* SiAs4Te8 (F-43m): r²SCAN+rVV10 volume 30.9 Å³/atom
* orthorhombic GaPdCuO₄ (Imma): r²SCAN+U nearest neighbours (Ga–O) 1.98 Å, nearest neighbours (Cu–O) 2.02 Å, nearest neighbours (Pd–O) 2.03 Å
* brownmillerite barium indium oxide: r2SCAN volume 17.0 Å³/atom; vs measured: volume = 16.97 Å³/atom (diffraction)
* layered perovskite MgK₂F₄, calculated at 300 K: r2SCAN median free path (heat carriers) 9.2 nm, median speed (heat carriers) 2.9 km/s, median lifetime (heat carriers) 3.0 ps
* monoclinic ordered Hf₀.₅Zr₀.₅Se₃ (Pm): r²SCAN+rVV10 calculated band gap 0.56 eV
* AgH4WNS4 (I-4): LDA calculated band gap 1.48 eV
* ThNi2Ir3 (P6/mmm), (21-30) surface, no spin: r2SCAN surface energy 2.43 J/m2
* orthorhombic In₅Rh₂Y (Immm): r2SCAN permittivity at 633 nm (ε1) -0.56, permittivity at 633 nm (ε2) 22
* trigonal diantimony tritelluride (Sb₂Te₃) (P-3m1): HSE06 + SOC undoped carriers of each sign (300 K) 5e+16 per cm³, undoped carriers of each sign (600 K) 1.4e+18 per cm³, undoped carriers of each sign (900 K) 7.7e+18 per cm³
* Fe3Co (Cmmm): r2SCAN electrons per atom (filled shells, Fe 3d) 6.8, band centre from the Fermi level (filled shells, Fe 3d) -2.55 eV, electrons per atom (filled shells, Co 3d) 7.8, band centre from the Fermi level (filled shells, Co 3d) -2.59 eV
* triclinic AuBiS₂ (P1): r²SCAN+rVV10 hole mass (at 19° from [1−10]) 0.41 m_e, hole mass (at 16° from [101]) 0.73 m_e, hole mass (at 23° from [11−1]) 1.9 m_e
* tetragonal PtVTa₂N (P4/mmm): r2SCAN nearest neighbours (V–N) 2.00 Å, nearest neighbours (Ta–N) 2.10 Å, nearest neighbours (Ta–Pt) 2.89 Å